WC run on Mg3CuO4 in #65 finished: near-Fermi-level density of states (DOS, window half-width ≈ 0.2 eV) = 0.205 states/eV per atom, degree of spin polarisation around EF = -98.01 %, maximum local spin moment = 0.571 μ_B
r2SCAN meta-GGA run on Sr3Ga3Ge2TaO14 (11-21) surface in #150 finished: surface energy σ = 1.08 J m⁻²
r2SCAN meta-GGA run on K2NaTlO3 (100) surface in #14, terminated by K over Na finished: surface energy σ = 0.36 J m⁻²
HSE06 hybrid DFT run on Al2SiO5 in #6 finished: computed smallest valence-to-conduction band separation at the same k-point = 6.17 eV, computed SOC-corrected band gap = 6.17 eV [experiment: Al2SiO5 (Pnma): band gap = 9.1 eV (single crystal, XPS valence edge plus core-level electron energy loss onset)]
r2SCAN shifted to the HSE06 gap run on Ga5P3Se2S in #25 finished: computed absorption onset relative to the band gap = 0.43 eV, direct absorption edge (α = 10 μm⁻¹) = 3.55 eV, absorption coefficient at 589 nm from direct transitions = 0.00 per μm, ideal solar cell efficiency η (thickness L = 0.5 μm, direct absorption) = 8.1 %
r2SCAN meta-GGA run on Mg2TiNbN4 in #10 finished: nearest-neighbour bond length d(Ti–N) = 2.11 Å, nearest-neighbour bond length d(Nb–N) = 2.12 Å, nearest-neighbour bond length d(Mg–N) = 2.19 Å
r2SCAN meta-GGA run on BiSiF7 in #4 finished: bulk/shear modulus ratio = 1.54, longitudinal sound velocity vL = 4.17 km s⁻¹, transverse acoustic velocity = 2.46 km s⁻¹, Debye sound velocity vD = 2.73 km s⁻¹, ΘD = 344 K, κ_min = 0.91 W m-1 K-1
r2SCAN+U run on Sr2FeSnO6 in Fm-3m finished: fractional change in magnetic moment per fractional change in volume = 0.31, bulk modulus B = 159 GPa
HSE06 hybrid DFT run on MgScHfTiO6 in #146 finished: computed Eg = 2.51 eV
r2SCAN+rVV10 run on BaCuSbTe3 in #11 finished: nearest-neighbour bond length d(Cu–Te) = 2.60 Å, nearest-neighbour bond length d(Sb–Te) = 3.04 Å, nearest-neighbour bond length d(Ba–Te) = 3.43 Å
r2SCAN meta-GGA run on thortveitite-type Sc2Ge2O7 in C2/m, +3% biaxial strain in the (100) plane, other dimensions held finished: strain energy per atom = 22.37 meV atom⁻¹, average in-plane stress (σxx + σyy)/2 (tensile > 0) = 9.105 GPa
r2SCAN meta-GGA run on La4ZnAl2 in R-3m finished: reflectance trough wavelength = 530 nm, reflectivity at the dip wavelength = 53 %